First-principles data

According to BEEF-vdW, Ga2Mg2S5 (P-3m1) (+2% biaxial strain in the (0001) plane) has a volume of 21.9 Å³/atom.
According to AM05, Cu2Cs2Cl2IBr (Amm2) has a volume of 32.1 Å³/atom.
At the DFT-PBEsol level, Ta2AlLuO8 (P2) shows a volume of 11.3 Å³/atom.
At the PET-OMat-S (machine-learned potential) level, Al2Ga3P4Sb (Cm) shows a volume of 22.4 Å³/atom.
According to DFT-PBEsol, dimanganese trisulfide (Mn2S3) (R-3c) has a volume of 14.5 Å³/atom.
At the DFT-r2SCAN level, ZnCa2Ba (P4mm) shows a volume of 38.1 Å³/atom.
At the vdW-DF2 level, CuBa2TeO6 (C2/m) (remark: it relaxed far from the starting structure) shows a volume of 16.0 Å³/atom. Experimentally, CuBa2TeO6 (I4/m) has a volume of 13.50 Å³/atom (diffraction).
According to r2SCAN+rVV10, Bi2OS2 (P4/nmm) has a volume of 21.7 Å³/atom.